DFT results

crystal	space group	case	theory	remark	formation energy per atom [eV atom⁻¹]	lab value
tetragonal LiPbO$_2$H	#129	-	rev-vdW-DF2	-	-1.45	-
orthorhombic GeTe$_2$	#72	-	r2SCAN+rVV10	-	0.01	-
rhombohedral hafnium titanium hydride (HfTiH$_3$)	#160	-	DFT-PBEsol	-	-0.49	-
La3SnN	Pm-3m	-	r2SCAN+rVV10	-	-1.19	-
rhombohedral thorium nickel tin hydride (Th$_4$Ni$_4$Sn$_4$H)	#160	treated as non-magnetic	DFT-r2SCAN	-	-0.65	-
Li2PtCl6	Fm-3m	-	PET-OMat-S (machine-learned potential)	-	-1.08	-
rhombohedral tungsten titanium carbide (WTiC)	#160	-	SevenNet-l3i5 (machine-learned potential)	-	-0.45	-
cubic WNi$_2$Zn intermetallic	#225	-	DFT-r2SCAN	-	0.05	-
tetragonal Co$_5$Pd intermetallic	#129	-	DFT-r2SCAN	-	0.00	-
HfGe3O8	Immm	-	DFT-r2SCAN	doubtful: it includes the strain energy of another functional's geometry	-2.30	-
hexagonal chromium vanadium nitride (CrV$_3$N$_4$)	#187	treated as non-magnetic	DFT-PBE	-	-0.99	-
FeSi-type BeAu	-	-	DFT-PBE	-	-0.14	-
PtPdGeSi	Pm	-	DFT-r2SCAN	doubtful: it includes the strain energy of another functional's geometry	-0.52	-
monoclinic BC$_8$N	#7	-	r2SCAN+rVV10	-	-0.25	-
hexagonal strontium gadolinium gold antimonide (SrGdAu$_2$Sb$_2$)	#194	-	r2SCAN+rVV10	-	-1.00	-
tetragonal neodymium rhenium silicide (NdRe$_6$Si$_2$)	#139	-	DFT-r2SCAN	-	-0.33	-
tetragonal HfTi$_2$CN$_2$	#139	-	DFT-PBE	doubtful: it includes the strain energy of another functional's geometry	-1.52	-
NaCo3S5	Cmcm	-	DFT-r2SCAN	-	-0.48	-
cubic cesium silver iron chloride (Cs$_2$AgFeCl$_6$)	#225	-	r2SCAN+U+rVV10	-	-1.56	-
rock-salt CoO	Fm-3m	-	DFT-r2SCAN	-	-1.07	formation enthalpy -239.3 kJ/mol (cubic, 298 K)
3R-CrCuO$_2$	-	-	r2SCAN+U	-	-1.75	formation enthalpy -670.8 kJ/mol (delafossite 3R, powder, 298 K, third-law analysis of literature emf data with measured heat capacity)
tetragonal ErOBr	#129	-	r2SCAN+rVV10	-	-3.32	-
hexagonal thallium cadmium telluride (Tl$_2$Cd$_2$Te$_3$)	#194	-	DFT-r2SCAN	-	-0.41	-
tetragonal AlAgSeS	#81	2/2 SL	DFT-PBEsol	-	-0.66	-
monoclinic radium protactinium fluoride (RaPaF$_7$)	#11	-	DFT-r2SCAN	-	-4.14	-
monoclinic bismuth oxide (Bi$_2$O$_3$)	#12	-	r2SCAN+rVV10	-	-1.29	Bi2O3 (P21/c): formation enthalpy -573.9 kJ/mol
monoclinic lithium vanadium oxide (LiVO$_3$)	#12	-	r2SCAN+rVV10	-	-2.53	-
NaTl2CeF6	Fm-3m	-	r2SCAN+U	-	-3.06	-
trigonal Ba$_3$ONBr	#156	-	r2SCAN+rVV10	-	-1.91	-
tetragonal RbCl$_2$F	#123	-	r2SCAN+rVV10	-	-1.60	-
tetragonal Fe$_2$RbCl$_2$F$_5$	#139	-	r2SCAN+rVV10	-	-2.33	-
tetragonal thallium gallium selenide (TlGaSe$_2$)	#119	-	DFT-r2SCAN	-	-0.64	-